First-principles data

formula & space group & system & functional & remark & result & experiment \\
\hline
Ti2InN & P63/mmc & - & HSE & - & magnetic moment per atom 0.09 Bohr magnetons per atom & - \\
NbSe2ICl & P-1 & - & r2SCAN+rVV10 shifted to the HSE06 gap & - & computed absorption onset relative to the band gap 0.21 eV; lowest photon energy with direct absorption coefficient α_dir ≥ 10 μm⁻¹ 3.05 eV; direct-transition absorption coefficient α(589 nm) 1.5 per μm; photovoltaic efficiency limit of a 0.5 μm film from direct optical transitions 18.1 % & - \\
K4Sm3NpS8 & R-3m & - & r2SCAN+rVV10 & - & shortest Sm–S distance 2.81 Å; shortest Np–S distance 2.83 Å; shortest K–S distance 3.18 Å & - \\
Ti2IrCu & P4/mmm & 193Ir Mössbauer spectrum & r²SCAN & - & iridium isomer shift referenced to metallic iridium 2.04 mm/s & - \\
SnS & P213 & temperature: 300, carriers: holes, doping: 19 & AMSET, without screening, in r2SCAN with spin-orbit coupling & - & p-type carrier mobility at 300 K computed with AMSET 16 cm2/V·s; AMSET-predicted Seebeck coefficient α at nh = 10¹⁹ cm⁻³ and T = 300 K 453 μV K⁻¹; maximum p-type power factor at 300 K from AMSET 17.1 μW/(cm K²) & SnS (Pnma): hole mobility = 90 cm²/(V s) (single crystal, 1e+18 carriers per cm³, 300 K, p-type) \\
CdZnTiO4 & Cmcm & - & r²SCAN & - & valence-band separation Ev1 − Ev2 0.04 eV & - \\
BaLi4As2 & R-3m & - & HSE & - & formation enthalpy -0.97 eV/atom & - \\
Rb2AuI & Cmcm & - & GGA-PBEsol & - & softest optical mode frequency at q = 0 (negative if unstable) 17.13 cm-1 & - \\
wurtzite BeO & - & - & r²SCAN & - & mass density 3.03 g/cm^3; signed distance to the hull of all other phases (positive above) -2964 meV atom⁻¹; cohesive energy 6.30 eV/atom & density = 3000 kg/m³ (300 K), cohesive energy = 1183.1 kJ/mol (298.15 K, enthalpy of atomisation at 298 K) \\
Sr2CoAuP2 & P-6m2 & - & PBEsol+SOC & doubtful & magnetic moment per atom 0.20 Bohr magnetons per atom & - \\
Sc4SiTe & C2/c & - & r²SCAN & - & normalized volume derivative of the magnetic moment, (V/M)(dM/dV) 1.72; hydrostatic bulk modulus 72.3 GPa & - \\
InAsO4·H2O & P-1 & (1-10) surface, ending in H (out of H2O) over OH (out of H2O) and O & r²SCAN & - & ESS − EV (filled surface states) 0.41 eV; direction-averaged surface stress (tensile positive) 1.0 N/m & - \\
Mg3MoO6 & R3 & - & r²SCAN & - & spontaneous polarization 82.0 μC/cm²; upper bound on the polarization switching barrier 68.7 meV atom⁻¹; potential-well depth of the polar phase (upper limit) 46.9 meV atom⁻¹; upper limit of the intrinsic coercive field 53.7 MV/cm; energy difference ΔE (non-polar reference minus polar structure) 46.9 meV atom⁻¹ & - \\
Zr3NiAl2C & Fd-3m & - & r²SCAN & - & Zr 4d projected DOS at the Fermi level (states/eV per Zr atom) 0.64; Ni 3d projected DOS at the Fermi level (states/eV per Ni atom) 0.32; Al 3p projected DOS at the Fermi level (states/eV per Al atom) 0.29; C 2p projected DOS at the Fermi level (states/eV per C atom) 0.068 & - \\
Ni2Pd13 & P-1 & - & r²SCAN & - & G 58 GPa; E-modulus 156 GPa & - \\
Ba2NiWO6 & Fm-3m & at 600 K & r2SCAN+U & - & frequency at which the normalised accumulated lattice thermal conductivity reaches 50% 76 cm-1; frequency at which the normalised accumulated lattice thermal conductivity reaches 90% 359 cm-1 & - \\
Ge3Pb2C3 & Fmm2 & - & LDA & without LO-TO splitting & highest optical phonon frequency at Γ 627 cm-1 & - \\
MgSc2VO6 & P1 & - & r2SCAN+U and HSE06 & - & maximum thickness-shear electromechanical coupling coefficient k² 3.4 %; maximum e31,f 0.82 C m⁻²; highest figure of merit for piezoelectric energy harvesting 3.6 GPa & - \\
HgZn2 & Cmcm & - & r2SCAN+rVV10 & - & G 27 GPa; E-modulus 70 GPa & - \\
Dy2Hf2Mo7O28 & C2/c & - & HSE & 4f levels left out & computed Eg^dir 4.71 eV; computed energy gap including spin-orbit interaction 4.67 eV; computed smallest direct gap including spin–orbit coupling (SOC) 4.70 eV & - \\
Cu2BeSiS4 & I-42m & - & Boltzmann equation in r2SCAN & - & off-diagonal share of the lattice thermal conductivity at 300 K from r2SCAN Boltzmann transport 1.71 %; lattice thermal conductivity anisotropy ratio κ_max/κ_min at 300 K (BTE, r2SCAN) 1.14; lowest directional κL at 300 K (r2SCAN, phonon BTE) 9.19 W/(m K); ⟨Γ/ω⟩ (phonon BTE, r2SCAN, 300 K) 2.12 %; lattice thermal conductivity (κxx + κyy + κzz)/3 at 300 K in r2SCAN 10.0 W/(m K) & - \\
ScVFe4 & F-43m & - & r2SCAN+SOC & - & magnetic polarization J (spin only) 0.89 T & - \\
cubic perovskite KTaO3 & - & - & SCAN & - & computed Eg^dir 3.22 eV & smallest direct gap = 4.15 eV (295 K, spectroscopic ellipsometry) \\
Tl2AgSn3S8 & R3m & - & HSE & - & largest sphere-integrated Ag moment magnitude 0.22 Bohr magnetons; largest sphere-integrated S moment magnitude 0.12 Bohr magnetons & - \\
PbTe & P63/mmc & - & r2SCAN+SOC & The undoped crystal's own electrons and holes change the coefficient by 10 μV/K or more up to 10²⁰ per cm³ at 300 K, up to 10²¹ at 600 K and up to 10²¹ at 900 K, and the second set's often at heavier doping and lower temperature too. Those values hang on the overlap, and on giving electrons and holes the same relaxation time. r2SCAN can close a real gap. HSE06 gives these bands no gap & electrical conductivity per relaxation time σ/τ of the undoped material at 300 K 12 ×10¹⁸ per Ω m s; electrical conductivity per relaxation time σ/τ of the undoped material at 600 K 17 ×10¹⁸ per Ω m s; electrical conductivity per relaxation time σ/τ of the undoped material at 900 K 25 ×10¹⁸ per Ω m s & - \\
Ba2MgAg6Al & R-3m & - & r²SCAN & - & average QTAIM charge of Ba 1.29 e; average QTAIM charge of Mg 1.38 e; average QTAIM charge of Ag -0.89 e; average QTAIM charge of Al 1.35 e & - \\
L12 NaPb3 & - & (100) slab, half a plane of NaPb termination above 2 Pb & r²SCAN & - & surface formation energy 0.42 J/m² & - \\
Na2CuVF7 & Pnma & - & r2SCAN+U & - & Nv at 300 K 1.8e+20 cm^-3; splitting between the top valence band and the next same-spin band 0.00 eV; absolute energy difference between the majority- and minority-spin VBMs 1.17 eV & - \\
LaYPd5Ge2 & P4/mmm & - & r²SCAN & - & real dielectric function ε1(633 nm) -2.8; imaginary permittivity ε″ at 633 nm 27 & - \\
wolframite-type ScNbO4 & - & antisite niobium on the scandium sublattice & HSE & - & full width at half maximum of the emission band at 300 K for hole capture at charge +1 0.69 eV & - \\
InGaSeS & P3m1 & - & r2SCAN+rVV10 & - & energy above the convex hull 78 meV atom⁻¹; cohesive energy 3.50 eV/atom; mass density 4.84 g/cm^3 & - \\
Sc4C2SbS & P-6m2 & - & r²SCAN & - & worst-axis resistivity scaling figure of merit ρ0 × λ 278 ×10⁻¹⁶ Ω m² & - \\